Simulation summary

1. FeCr2S4 (C2/m), (40-1) face, S termination above Cr: r2SCAN meta-GGA outward shift δz of outer S atoms with respect to mid-slab -0.05 Å
2. Mg3CuAg2 (P4/mmm): PET-MAD-S 1.6 (machine-learned potential) lowest q = 0 optical phonon frequency ν_opt (minus sign if imaginary) 82.43 cm⁻¹
3. L21 TiCo2Ga, (001)-plane biaxial strain: +3%: GGA-PBEsol net spin moment 0.23 μB/atom [measured: unstrained TiCo2Ga (Fm-3m): net moment 0.188 μB/atom]
4. Rb2Pu2ZrS6 (C2/m): r2SCAN+rVV10 NN Zr–S separation 2.59 Å, NN Pu–S separation 2.78 Å, NN Rb–S separation 3.30 Å
5. 4H-SiC, C antisite on the Si site next to the Si vacancy: HSE06 hybrid DFT (remark: C_Si–v_Si(+1) can rearrange into a lower defect; C_Si–v_Si can rearrange into a lower defect; shallow levels aren't counted) most positive stable charge state 1 e
6. TaN (11-20) [P-6m2]/monoclinic HfZrO4 (102) [ferroelectric hafnia (210)] interface: r2SCAN+rVV10 with HSE06 band edges (remark: this method failed a lab check: a barrier's change between two metals on one substrate) Ec − EF at the interface 1.24 eV, EF − Ev at the interface 4.48 eV
7. Y2(CO3)3 (I213): r2SCAN meta-GGA density-of-states mass of conduction electrons 12 m_0, Nc at 300 K 1e+21 per cm³, energy separation to the next conduction band 0.00 eV, effective mass (holes) 6.9 m_0, m*_DOS,h 8.0 m_0, valence band effective density of states Nv at 300 K 5.7e+20 per cm³
8. Sr2CaV2O8 (R-3m), electrons: r2SCAN + spin-orbit coupling maximum S²σ/τ at 300 K 15 ×10¹⁰ W/(m K² s), maximum S²σ/τ at 600 K 20 ×10¹⁰ W/(m K² s), maximum S²σ/τ at 900 K 21 ×10¹⁰ W/(m K² s)
9. BaY2Hg4 (Immm): SevenNet-l3i5 (machine-learned potential) isotropic shear modulus μ (Hill approximation) 12.97 GPa, E_Hill 35.21 GPa, polycrystalline Poisson's ratio ν (Hill average) 0.357, longitudinal sound velocity vl (polycrystalline) 2.566 km/s, transverse acoustic velocity vT in polycrystalline form 1.208 km/s, Debye temperature from elastic constants 130.5 K
10. Cr5S8 (C2/m): r2SCAN meta-GGA C44 54.8 GPa, C55 44.9 GPa, C66 47.7 GPa, C15 -1.5 GPa, C25 -1.8 GPa, C35 7.8 GPa
11. Ca2Mg3In2 (C2/m): r2SCAN meta-GGA L* 85, a* value 0.00, b* 3, CIE 1976 a,b chroma 3
12. PuGa2 (P6/mmm): r2SCAN meta-GGA unscreened intraband plasma energy 4.33 eV, smallest principal value of unscreened ħω_p 3.74 eV, lowest plasmon energy ħω_pl 14.10 eV, solar-weighted absorptance of an optically thick sample 46 %, visible light transmission (VLT) through a 10 nm film 23 %, spectral width of the hyperbolic regime 0.00 eV
13. RbReO4 (I41/a), (112) face, O termination above O and O, from the bulk band edges: r2SCAN meta-GGA surface ionization potential 7.96 eV
14. In8Bi (I4/mmm): r2SCAN meta-GGA imaginary part of the interband dielectric function at 3 eV 5.3, imaginary part of the interband dielectric function at 5 eV 1.4
15. Rb2Au3Tl (Pmma): r2SCAN meta-GGA unscreened intraband plasma energy 1.83 eV, smallest principal value of unscreened ħω_p 1.47 eV, quasi-static Q_LSPR (−ε1/ε2) at 633 nm 0.14, solar-weighted absorptance of an optically thick sample 48 %, visible light transmission (VLT) through a 10 nm film 28 %, spectral width of the hyperbolic regime 0.00 eV
16. Cmcm VB(010) on Pmn21 Cu2MgSiS4(010): r2SCAN+rVV10 (remark: this method failed a lab check: work of separation) interfacial work of separation 2.11 J/m²